Calculated properties

Formula  Space group  Case  Theory  Remark  Result  experimental value
Li12 Na3 O16 Rb1 Si4  I4/m  -  DFT-r2SCAN  -  per-axis rms displacement of Rb atoms from equilibrium at 0 K 0.047 Å; per-axis rms displacement of Na atoms from equilibrium at 0 K 0.069 Å; per-axis rms displacement of Li atoms from equilibrium at 0 K 0.080 Å; per-axis rms displacement of Si atoms from equilibrium at 0 K 0.042 Å; per-axis rms displacement of O atoms from equilibrium at 0 K 0.058 Å  -
C4H4Cl2HgN2O  P21/c  -  HSE06+D3  -  average volume per atom 14 Å³ per atom  volume = 13.60 Å³/atom (295 K, diffraction)
calcium yttrium silver selenide CaYAgSe3  P21/m  300 K  DFT-r2SCAN  -  lattice thermal conductivity κL of an individual 100 nm crystallite along the a axis 0.84 W/m-K; b-axis lattice thermal conductivity of a single 100 nm grain 1.3 W/m-K; κL ∥ c (within one 100 nm grain) 0.69 W/m-K  -
Hf2 K1 O12 P3  R-3c  -  DFT-r2SCAN  without LO-TO splitting  maximum zone-center phonon frequency (no LO-TO splitting) 1228 cm^-1  -